First-principles data

Within r2SCAN+rVV10, Y4Cu3Bi8 [P-4m2] is found to have a volume of 25.6 Å³/atom.
AlCu$_2$Ti [P6$_3$/mmc] was studied in DFT (PBEsol), where its volume equals 13.7 Å³/atom. Experiment gives AlCu2Ti (Fm-3m) a volume of 13.66 Å³/atom (diffraction).
Within r2SCAN+U, BiGa$_8$O$_{24}$V$_7$ [P$\bar{3}$m1] is found to have a volume of 10.7 Å³/atom.
rubidium magnesium chloride (RbMgCl$_3$) [P6$_3$/mmc] was studied in r2SCAN+rVV10, where its volume equals 25.2 Å³/atom.
Within DFT (r2SCAN), CdCu$_2$La$_2$Zn [P$\bar{3}$m1] is found to have a volume of 22.8 Å³/atom.
Within DFT (r2SCAN), O$_{12}$Sc$_4$Ti$_3$ [R3m] is found to have a volume of 12.0 Å³/atom.
Rb$_2$Pt(H$_2$O$_2$)(CN)$_4$ [C2/c] was studied in DFT (r2SCAN), where its volume equals 16.7 Å³/atom.
Within DFT (r2SCAN), O$_9$Pb$_3$Sn$_2$Zr [Cm] is found to have a volume of 14.1 Å³/atom.